Simulation summary

At the N12 level, PdSnSb [No. 216] shows an E_f of -0.4 eV per atom. According to r2SCAN, Ca2CrN3 [No. 2] has a static dielectric constant ε0 of 16. At the r2SCAN level, a Ti5Ge3 contact to 6H-SiC(000-1) shows an interfacial energy σ of 1.87 J/m². At the r2SCAN+rVV10 shifted to the HSE06 gap level, ordered In0.875Al0.125As [No. 216] shows an absorption coefficient at 589 nm from direct transitions of 8.6 per μm and a theoretical maximum power conversion efficiency of a 0.5 μm thick solar cell from direct absorption of 21.8 %. According to r2SCAN, a Hf3Ti3NiSb2(11-20) slab [No. 189] (outermost layer 2 Ti, subsurface NiSb2 and, on the other side, outermost layer Ti, subsurface 2 Hf) has a mean E_surf of 1.66 J/m² and a mean direction-averaged surface stress (tensile positive) of 0.1 N/m. At the r2SCAN level, ordered Cs0.25Rb0.25K0.5CdAs [No. 12] shows a minimum distance from Rb to its nearest neighbors of 3.807 angstrom and a first-shell Rb bond distance (max.) of 3.875 angstrom. At the r2SCAN level, HfIr7 [Fm-3m] shows an unscreened free-carrier plasma energy ħω_p of 7.47 eV, a lowest plasmon frequency of 13.84 eV, a plasmonic quality factor −ε1/ε2 at 633 nm of 0.43, a solar-weighted absorptance of an optically thick sample of 27 %, a visible light transmittance of a 10 nm film of 14 % and an average interband ε₂ between 800 and 2500 nm of 57. At the HSE06+SOC level, electron carriers in Sr2TiSnO6 [No. 12] shows a thermoelectric power (TEP) at 900 K with doping of 1e+18 per cubic centimetre of -743 μV K⁻¹, a thermoelectric power (TEP) at 900 K with doping of 1e+19 per cubic centimetre of -545 μV K⁻¹, a thermoelectric power (TEP) at 900 K with doping of 1e+20 per cubic centimetre of -356 μV K⁻¹ and a thermoelectric power (TEP) at 900 K with doping of 1e+21 per cubic centimetre of -210 μV K⁻¹. At the r2SCAN level, TiCrCu4Al2 [No. 123] shows a Cu quadrupolar asymmetry parameter ηQ of 0.68, a magnitude of CQ(Cu) of 2.91 MHz and a highest nuclear quadrupole resonance frequency of copper of 1.56 MHz. At the r2SCAN+rVV10 level, PbTiO3 [No. 12] shows an effective mass of holes in the c direction of 1.1 m₀, a b-axis hole mass mh,b of 3.2 m₀ and a hole effective mass perpendicular to the bc plane of 14 m₀. According to r2SCAN+rVV10, TlAgReCl6 [No. 163] has a magnitude of ms(Re) with SOC of 1.74 μB. According to r2SCAN+rVV10, InPSe3S [P1] (remark: without LO-TO splitting) has a highest-frequency Γ mode without LO–TO splitting of 517 cm-1. At the r2SCAN level, Ca2NbO3N [No. 36] shows a ΔE_hull of 2 meV per atom, a cohesive energy (E_coh) of 6.15 eV per atom and a theoretical density of 3.95 g cm⁻³. According to r2SCAN, Sc8AgGa2 [No. 12] has an elastic tensor component C46 of 1.0 GPa. According to r2SCAN+rVV10, BiGa2Te4 [No. 87] has a magnitude of ms(Bi) with SOC of 0.38 μB. At the r2SCAN level, Zr2RuIn [No. 10] shows an average interband ε₂ between 800 and 2500 nm of 32. At the r2SCAN+rVV10 level, NaCuS2 [No. 14] shows a theoretical density of 3.20 g cm⁻³, an energy relative to competing phases of 101 meV per atom and a cohesive energy (E_coh) of 3.42 eV per atom. At the LDA level, S [P42/mnm] (at 4 GPa) shows a mean atomic volume of 18 Å³/atom. In the lab, S (Fddd) at ambient pressure shows a volume of 25.76 Å³/atom (298 K, diffraction). At the GFN1-xTB (tight binding) level, WC-type ZrS (under biaxial strain of +2% in the (10-10) plane) shows a lowest optical phonon frequency at Γ (imaginary shown as negative) of 153.5 cm-1. According to r2SCAN, V2Co3Ni3 [No. 47] has a net spin moment of 0.1 μB per atom. According to r2SCAN, La4Pd12Si [No. 229] has a bulk elastic modulus of 124 GPa. At the r2SCAN level, Ba(AsF3)(AsF6)2 [P212121] shows a ΔE_hull of 0.0 meV per atom, a cohesive energy (E_coh) of 3.90 eV per atom and a theoretical density of 3.55 g cm⁻³. According to r2SCAN, Cs2PdH4F10 [No. 14] has an electron effective mass m* of 5.90 m₀. At the r2SCAN+rVV10 shifted to the HSE06 gap level, C12H18ClNO2 [No. 4] shows a refractive index n at 35° from [100] (λ = 589 nm) of 1.60, a refractive index at 589 nm for light polarized along b of 1.71 and a refractive index (589 nm, 20° from c) of 1.74. At the r2SCAN+rVV10 level, TiP2S6 [R3] shows a zz component of the Ti electric-field-gradient tensor in its principal axis system of -2.36 ×10²¹ V/m², a Ti quadrupolar asymmetry parameter ηQ of 0.00, a magnitude of CQ(Ti) of 14.1 MHz and a highest nuclear quadrupole resonance frequency of titanium of 3.02 MHz. At the r2SCAN level, Ti4MoPd3 [No. 123] shows a bulk elastic modulus of 162 GPa. At the r2SCAN level, Nb3CrGa2C2 [P3m1] shows a L* of 76, a redness (a*) of 0.00, a b* value of 1 and a CIE 1976 a,b chroma of 1. According to optB88-vdW, Cs2CrO4 [No. 62] has a calculated smallest valence-to-conduction band separation at the same k-point of 3.09 eV. According to HSE06, AgZn2GaS4 [No. 121] has a high-frequency dielectric constant ε∞ of 5.46, a n of 2.34, a birefringence magnitude of 0.017, a normal-incidence reflectivity from ε∞ of 0.161 and an αe of 23.4 Å³ per formula unit. At the HISS level, a 2D sheet of HfSSe [No. 12] (5 monolayers) shows a surface ionization potential of 6.8 eV. At the HSE06 level, F substituting for O in Li4SeO5 [No. 15] (8f site at (0.18, 0.33, 0.66)) shows an E(+/0) - E_VBM of 3.23 eV, an E_CBM - E(+/0) of 1.58 eV, an E(0/-) - E_VBM of 3.61 eV and an E_CBM - E(0/-) of 1.19 eV. According to r2SCAN shifted to the HSE06 gap, YBiO4 [I41/a] has a calculated absorption onset energy minus bandgap of 0.07 eV, a lowest photon energy with direct absorption coefficient α_dir ≥ 10 μm⁻¹ of 3.08 eV, an absorption coefficient at 589 nm from direct transitions of 0.00 per μm and a theoretical maximum power conversion efficiency of a 0.5 μm thick solar cell from direct absorption of 11.2 %.